Na5Ge4Cl (space group P-42m, tetragonal) by DFT-PBE → cell volume per atom 28 Å³ per atom
Ca2Pd7Zn10 (space group R3m, rhombohedral) by DFT-r2SCAN → cell volume per atom 16 Å³ per atom
CaMg7B2 (space group P3m1, trigonal) by DFT-r2SCAN → cell volume per atom 20 Å³ per atom
AgLaMn2O6 (space group Imma, orthorhombic) by DFT-PBE → cell volume per atom 12 Å³ per atom
zinc-blende InP (space group F-43m), +2% biaxial strain in the (110) plane by Vashishta (force field) → cell volume per atom 26 Å³ per atom; vs measured: unstrained InP (F-43m): volume = 25.27 Å³/atom (diffraction)
Sr4Zn2SiSb3 (space group Cm, monoclinic) by DFT-PBEsol → cell volume per atom 30 Å³ per atom
TiRu2Cu (space group P4/mmm) by PET-OMat-S (machine-learned potential) → cell volume per atom 14 Å³ per atom
Cs3NaI4 (space group Pm-3m) by DFT (LDA) → cell volume per atom 49 Å³ per atom
Rb2TiH6 (space group Fm-3m) by DFT-r2SCAN → cell volume per atom 19 Å³ per atom
Au3CuSn2Sb2 (space group P2/m, monoclinic), SL with (m, n) = (1, 1) by DFT-PBE → cell volume per atom 23 Å³ per atom
CaGa2 (space group P63/mmc), +2% biaxial strain in the (0001) plane by DFT-r2SCAN → cell volume per atom 22 Å³ per atom
KCoO2 (space group P4/mmm, tetragonal) by r2SCAN+U → cell volume per atom 14 Å³ per atom; vs measured: KCoO2 (P4/nmm): volume = 14.36 Å³/atom (diffraction)
Mn3V2P4 (space group P63/mmc) by DFT-PBE → cell volume per atom 14 Å³ per atom
ScCuSn (space group F-43m) by DFT-PBEsol → cell volume per atom 19 Å³ per atom
Sr2MnO3F (space group P4/nmm) by DFT-r2SCAN → cell volume per atom 14 Å³ per atom
NaB2F7 (space group P21, monoclinic) by DFT-PBE → cell volume per atom 17 Å³ per atom
niobium(IV) carbide (space group Pm-3m, cubic) by DFT-r2SCAN → cell volume per atom 14 Å³ per atom; vs measured: NbC (Fm-3m): volume = 11.16 Å³/atom (diffraction)
Ti4CuH5 (space group I-4m2, tetragonal) by DFT-r2SCAN → cell volume per atom 9 Å³ per atom
Ti2AlC MAX phase (space group P63/mmc, hexagonal) by PW91 → cell volume per atom 14 Å³ per atom
magnesia, at a pressure of 9 GPa by rigid-ion Morse (force field) → cell volume per atom 9 Å³ per atom; vs measured: MgO (Fm-3m) at ambient pressure: volume = 9.35 Å³/atom (300 K, diffraction)
tetragonal perovskite potassium trifluorochromate(II) by r2SCAN+U+rVV10 → cell volume per atom 14 Å³ per atom; vs measured: volume = 14.69 Å³/atom (diffraction)
TaRhAl2 (space group P4/mmm, tetragonal) by DFT-PBE → cell volume per atom 15 Å³ per atom
K (space group Im-3m), at 6 GPa by r2SCAN+rVV10 → cell volume per atom 42 Å³ per atom; vs measured: K (Im-3m) at ambient pressure: volume = 72.23 Å³/atom (78 K, diffraction)
Ag2O3 (space group Fdd2), no spin by DFT-PBE → cell volume per atom 13 Å³ per atom; vs measured: Ag2O3 (Fdd2): volume = 12.36 Å³/atom (diffraction)
SrInGaTe4 (space group I-4) by DFT-HSE06 → cell volume per atom 36 Å³ per atom
LiCaTeI (space group P4/mmm, tetragonal) by r2SCAN+rVV10 → cell volume per atom 30 Å³ per atom
C15 ThRu2, spin-unpolarized by r2SCAN+rVV10 → cell volume per atom 18 Å³ per atom; vs measured: ThRu2 (Fd-3m): volume = 18.67 Å³/atom (diffraction)
hcp rhenium (space group P63/mmc, hexagonal), (0001) biaxial strain, ε = +1.2% by DFT-r2SCAN → cell volume per atom 15 Å³ per atom; vs measured: unstrained Re (P63/mmc): volume = 14.71 Å³/atom (diffraction)
wurtzite InSb (space group P63mc), started as wurtzite by DFT-PBE → cell volume per atom 36 Å³ per atom; vs measured: InSb (F-43m): volume = 33.98 Å³/atom (diffraction)
NaBe4N3 (space group P4/mmm, tetragonal) by DFT-r2SCAN → cell volume per atom 8 Å³ per atom
GeSi7 (space group P-4m2, tetragonal) by PET-OMAD-S (machine-learned potential) → cell volume per atom 20 Å³ per atom
copper monoselenide (space group P4/nmm, tetragonal) by PBE+D3(BJ) → cell volume per atom 18 Å³ per atom; vs measured: CuSe (P63/mmc): volume = 19.31 Å³/atom (diffraction)